| Compound | Symmetry | Theory | Electronic specific heat coefficient γ calculated with r2SCAN [mJ/(mol K²)] | measured |
|---|---|---|---|---|
| Zr | No. 225 | r2SCAN with the coupling to phonons | 7.69 | Zr (hex, P63/mmc): Sommerfeld coefficient 2.8 mJ/(mol K²) |
| beta-WB | No. 63 | r2SCAN with the coupling to phonons | 2.98 | WB (I41/amd): Sommerfeld coefficient 2.12 mJ/(mol K²) |
| Nb4 Sn1 | No. 65 | r2SCAN with the coupling to phonons | 24.77 | Nb4 Sn1 (phase not stated): Sommerfeld coefficient 29 mJ/(mol K²) (8 K) |
| Pt | No. 225 | r2SCAN with the coupling to phonons | 7.66 | Sommerfeld coefficient 6.8 mJ/(mol K²) (low-temperature calorimetry) |
| rock-salt ZrC | - | r2SCAN with the coupling to phonons | 0.73 | Sommerfeld coefficient 0.75 mJ/(mol K²) (nearly stoichiometric, composition closest to 1:1) |
| Pd1 Te2 | No. 205 | r2SCAN with the coupling to phonons | 7.59 | Pd1 Te2 (P-3m1): Sommerfeld coefficient 6 mJ/(mol K²) (from 0.4 to 3 K, from the normal state's heat capacity, on a single crystal) |
| 211 MAX phase V2AlC | - | r2SCAN with the coupling to phonons | 8.64 | Sommerfeld coefficient 9.08 mJ/(mol K²) (MAX phase, low-temperature heat capacity) |
| L12 LuGa3 | - | r2SCAN with the coupling to phonons | 6.48 | Sommerfeld coefficient 8.52 mJ/(mol K²) (below 8 K, from the heat capacity, on a single crystal) |
| Ti2AlN MAX phase | - | r2SCAN with the coupling to phonons | 5.52 | Sommerfeld coefficient 5.92 mJ/(mol K²) (MAX phase, low-temperature heat capacity) |